Calculated properties

| compound | space group | measured | method | remark | log moment slope with log volume | hydrostatic bulk modulus [GPa] |
|---|---|---|---|---|---|---|
| CaCo(PO4)2 | C2/m, monoclinic | - | r2SCAN+U | - | 1.83 | 55.5 |
| Ti6CuGa | P4/mmm | - | DFT (r2SCAN) | - | 4.29 | 114 |
| elemental manganese | Im-3m, cubic | Mn (I-43m): bulk modulus 131 GPa (powder, X-ray diffraction in a diamond anvil cell to 42 GPa) | DFT (r2SCAN) | - | 0.57 | 79.6 |
| Fe3Zn | Cmmm, orthorhombic | - | DFT (r2SCAN) | - | 0.50 | 154 |
| Ba8CuGa2 | C2/m | - | DFT (r2SCAN) | - | 1.39 | 13.1 |
| Zr5CuIn3 | P-62m, hexagonal | - | DFT (r2SCAN) | - | 3.13 | 103 |
| V3Se2S2 | C2/m, monoclinic | - | DFT (r2SCAN) | - | 0.63 | 73.8 |
| C4H14MnN8O6 | P-1, triclinic | - | r2SCAN+rVV10 | - | -0.02 | 15.7 |
| Sc6N2S | C2/m | - | DFT (r2SCAN) | - | 1.26 | 85.5 |
| Sc4MgO | C2/c, monoclinic | - | DFT (r2SCAN) | - | -0.25 | 66.3 |
| Y2Mn2Ga2C | C2/m, monoclinic | - | DFT (r2SCAN) | - | 0.90 | 84.4 |
| Mg2Co2Ge | P4/mbm, tetragonal | - | DFT (r2SCAN) | - | 1.99 | 90.6 |
| CrIr | Pmma, orthorhombic | - | DFT (r2SCAN) | - | 1.99 | 231 |
| EuAgSb | P6_3/mmc, hexagonal | bulk modulus 48.9 GPa (hexagonal, Ag site fully occupied, ceramic, ultrasonic sound velocities) | r2SCAN+rVV10 | - | -0.01 | 46.1 |
| NbTe5 | Cmcm, orthorhombic | - | r2SCAN+rVV10 | - | 3.99 | 20.1 |
| TbMn2Ge2 | I4/mmm | - | DFT (r2SCAN) | 4f moments left out | 0.69 | 85.8 |
| Ca4CoO6 | R-3c | - | r2SCAN+U | - | 1.18 | 124 |
| SrCo2Ga2 | I4/mmm | - | DFT (r2SCAN) | - | 1.47 | 54.1 |
| ordered CoAs0.5P0.5 | Pmn2_1, orthorhombic | - | DFT (r2SCAN) | - | 1.97 | 178 |
| TaCo4Cu | F-43m | - | DFT (r2SCAN) | - | 1.36 | 203 |
| Ba8In2Ga | C2/m | - | DFT (r2SCAN) | - | 1.56 | 14.3 |
| Nb6VSn | Pm-3, cubic | - | DFT (r2SCAN) | - | 4.33 | 170 |
| Ti4Ta4W3 | C2/m, monoclinic | - | DFT (r2SCAN) | - | 17.9 | 187 |
| Mn3Sn2 | Pnma, orthorhombic | - | DFT (r2SCAN) | - | 0.67 | 66.6 |
| SrCa2Ag | Cmcm, orthorhombic | - | DFT (r2SCAN) | - | -0.34 | 20.7 |
| Cu3SnO4 | Cm, monoclinic | - | DFT (r2SCAN) | - | -0.09 | 56.5 |
| YNi2IrB | P4/mmm, tetragonal | - | DFT (r2SCAN) | - | 3.19 | 176 |
| MgNiPt6 | P4/mmm, tetragonal | - | DFT (r2SCAN) | - | 1.62 | 222 |
| SrNi2Ir | R-3m, rhombohedral | - | DFT (r2SCAN) | - | 2.53 | 86.8 |
| TiFeNiAl | F-43m, cubic | - | DFT (r2SCAN) | - | 2.51 | 166 |
| Fe2RhPd3 | Cmmm, orthorhombic | - | DFT (r2SCAN) | - | 0.33 | 189 |
| Ca5Zn2Sn | I4/mcm, tetragonal | - | DFT (r2SCAN) | - | -1.85 | 32.6 |